Calculations on LuMo6S8 (R-3) with r2SCAN meta-GGA yield a resistivity × MFP, worst axis of 102 ×10⁻¹⁶ Ω m².

With r2SCAN meta-GGA, we obtain for Zn5Ag12Sr2 (No. 166) a formation energy of -0.13 eV/atom.

With BEEF-vdW, we obtain for SrCaIrPtSn4 (Amm2) an average volume per atom of 24.7 Å3/atom.

With LDA (VWN), we obtain for a two-dimensional (2D) nanosheet of CaGe2As2 (No. 166) (3 monolayers) an electronic density of states near the Fermi level (within about 0.2 eV) of 0.055 states/eV per atom.

Calculations on SnAg6Sb (No. 25) with r2SCAN meta-GGA yield an electric field gradient (EFG) Vzz at tin nuclei of -1.62 ×10²¹ V/m², an asymmetry parameter of the electric field gradient at Sn of 0.20, an electric field gradient (EFG) Vzz at antimony nuclei of -3.05 ×10²¹ V/m², an asymmetry parameter of the electric field gradient at Sb of 0.11, a magnitude of the Sb quadrupole coupling constant of 40.1 MHz and a position of the highest-frequency peak in the antimony NQR spectrum of 12.0 MHz.

With r2SCAN meta-GGA, we obtain for AlBa2H7 (No. 15) an average phonon frequency of the Ba atoms of 88 1/cm, an average phonon frequency of the Al atoms of 299 1/cm and an average phonon frequency of the H atoms of 940 1/cm.

Calculations on Ru2NiMo (No. 123) with r2SCAN meta-GGA yield an ε′(633 nm) of -12 and an ε2 at 633 nm of 55.

With HSE12s, we obtain for Ag8Al3Ga3 (Pm) (Pm order with 29% unlike pairs) an electronic density of states near the Fermi level (within about 0.4 eV) of 0.240 states/eV per atom.

With r2SCAN meta-GGA, we obtain for InAu2Sb (No. 6) an Au 5d orbital occupancy per atom of 9.6, an occupied Au 5d band center relative to the Fermi level of -4.92 eV, an In 5s orbital occupancy per atom of 1.5, an occupied In 5s band center relative to the Fermi level of -5.18 eV, an In 5p orbital occupancy per atom of 1.9 and an occupied In 5p band center relative to the Fermi level of -3.88 eV.

Calculations on a (10-11)-oriented surface of 2H-InCuO2 (No. 194) (terminated by a half-occupied layer of In, with O beneath) with r2SCAN meta-GGA yield an outward shift δz of outer In atoms with respect to mid-slab of -0.20 Å.

With r2SCAN meta-GGA, we obtain for InBi2YO6 (No. 14) (for T = 300 K) a lattice thermal conductivity of 3.6 W/mK, a phonon thermal conductivity of the isotopically pure crystal of 3.6 W/mK, a phonon thermal conductivity κph in grains of size 100 nm of 2.6 W/mK, a lattice component of thermal diffusivity of 1.5 mm²/s, a CV/V of 2.44 MJ/(m³ K) and a heat-capacity-weighted mean anharmonic linewidth relative to frequency (%) of 2.8.

Calculations on AlB2-type CaSi2 (external pressure of 2.5 GPa) with r2SCAN meta-GGA yield an electronic density of states near the Fermi level (within about 0.2 eV) of 0.469 states/eV per atom and an avg. Fermi velocity vF of 6.925 10⁵ m/s.

With r2SCAN meta-GGA, we obtain for CuPdSi (No. 129) an average volume per atom of 13.3 Å3/atom.

With r2SCAN meta-GGA, we obtain for Zn3Au2Ba2 (No. 12) an elastic constant C44 of 28.1 GPa, an elastic constant C55 of 18.2 GPa, an elastic constant C66 of 14.0 GPa, an elastic constant C15 of -4.3 GPa, an elastic constant C25 of -0.1 GPa and an elastic constant C35 of 3.3 GPa.

Calculations on alpha-OsP4 (P21/c) with HSE06 hybrid DFT yield a calculated min. direct gap of 1.71 eV, a bandgap calculated with spin–orbit coupling (SOC) of 1.25 eV and a calculated minimum vertical band gap in the presence of SOC of 1.59 eV. Measurements on it find a band gap of 0.4 eV (r, CdP4 type, powder, 300 to 500 K, thermal gap, twice the resistivity activation energy, resistivity vs temperature). Measurements on OsP4 (h, triclinic, P-1) find a band gap of 0.6 eV (powder, 450 to 500 K, thermal gap, twice the resistivity activation energy, resistivity vs temperature).

With HSE06 hybrid DFT, we obtain for GeAsN3 (No. 4) a calculated min. direct gap of 4.11 eV.

Calculations on Zn5Ag4Ca2 (No. 69) with r2SCAN meta-GGA yield a bare intraband plasma frequency ħω_p of 5.28 eV, a lowest principal unscreened plasma frequency of 5.02 eV, a lowest plasmon energy of 9.02 eV, a localised surface plasmon Q factor (−ε1/ε2) for 633 nm light of 0.87, a total solar absorptance of an opaque surface of 27 % and a daylight transmittance of a 10 nm film of 32 %.

Calculations on MoMnF5 (No. 15) with r²SCAN+U yield a hull distance of 38 meV per atom and a D_calc of 4.01 g/cm^3.

Calculations on Ta replacing W in WO3 (No. 57) with r²SCAN, against HSE06's band edges yield a donor ionization energy of 1.90 eV, an energy of the defect's acceptor level (E_VBM = 0) of 1.00 eV, a deepest defect transition level, from the nearer of the VBM and CBM of 1.00 eV, a defect emission peak energy of 1.46 eV and a classical carrier capture barrier ΔEb of 0.65 eV.

With r2SCAN meta-GGA, we obtain for gamma-CuCl a formation energy of -0.55 eV/atom. Experiment gives CuCl (F-43m) a formation enthalpy of -137.2 kJ/mol (nantokite, 298 K).

With r²SCAN+SOC, we obtain for electrons in SrPS4 (P-1) a S (300 K, doping 1e+18 cm⁻³) of -691 μV K⁻¹, a S (300 K, doping 1e+19 cm⁻³) of -493 μV K⁻¹, a S (300 K, doping 1e+20 cm⁻³) of -296 μV K⁻¹ and a S (300 K, doping 1e+21 cm⁻³) of -105 μV K⁻¹.

Calculations on InBaP (No. 62) with r²SCAN+rVV10 yield an average volume per atom of 29.9 Å3/atom.

With r²SCAN+U, we obtain for SnInFe2O6 (No. 1) (for T = 600 K) a κL ∥ a (within one 100 nm grain) of 3.0 W/mK, a lattice thermal conductivity κL of an individual 100 nm crystallite along the b axis of 3.2 W/mK and a lattice thermal conductivity along the c axis within a single 100 nm grain of 3.0 W/mK.

With DFT (PBEsol), we obtain for Ir2B3 (No. 194) an electronic density of states near the Fermi level (within about 0.2 eV) of 0.234 states/eV per atom, a polycrystalline shear modulus in the Voigt-Reuss-Hill approximation of 118.2 GPa, an E_VRH of 314.6 GPa, a second-order elastic constant C11 of 385.3 GPa, a second-order elastic constant C12 of 236.7 GPa and a second-order elastic constant C13 of 209.4 GPa.

With r2SCAN meta-GGA, we obtain for L12 Cu3Pd (No. 221) (for T = 600 K) a median mean free path of heat carriers of 3.4 nm, a median group speed of heat-conducting phonon modes of 2.5 km s⁻¹ and a median relaxation time τ of the heat carriers of 1.4 ps.

With r²SCAN+SOC, we obtain for Ca3Mg2Au3 (P63/mcm) an electronic density of states near the Fermi level (within about 0.4 eV) of 0.490 states/eV per atom.

Calculations on largely disordered Ba3W in contact with HfO2, with 4.5 interfacial O atoms per nm² with r²SCAN with HSE06 band edges (remark: a learned potential made the glass; doubtful) yield a p-type Schottky barrier height of 4.718 eV.

Calculations on BiSe2(100) on a Ba3Nb2O8(01-12) substrate with r²SCAN+rVV10 yield a work of separation of 0.60 J/m², a shortest nearest-neighbor distance across the interface of 2.26 Å and an interface dipole of 0.73 eV.

Calculations on KLuS2 (P63/mmc) with HSE06 hybrid DFT yield a calculated min. direct gap of 4.17 eV and a bandgap calculated with spin–orbit coupling (SOC) of 3.25 eV. In the lab, KLuS2 (R-3m) shows an optical gap of 4.03 eV (at room temperature, by photoluminescence excitation, on Eu-doped single-crystalline platelets).

Calculations on a (100)-oriented surface of CoHfSi (No. 129) (9.2 Å thick film) with r²SCAN+rVV10 yield a vacuum work function of 4.12 eV.

With r2SCAN meta-GGA, we obtain for Al3MgO (No. 129) a D_calc of 2.97 g/cm^3, a signed distance to the hull of all other phases (positive above) of 35 meV per atom, a cohesion energy of 4.22 eV/atom and a N(EF) of 0.23 per eV per atom.

Calculations on SrTiSb (I4/mmm) (on the lattice of SrScSb) with MACE-MPA-0 (machine-learned potential) (remark: without LO-TO splitting) yield an ω_max(Γ) of 140 1/cm.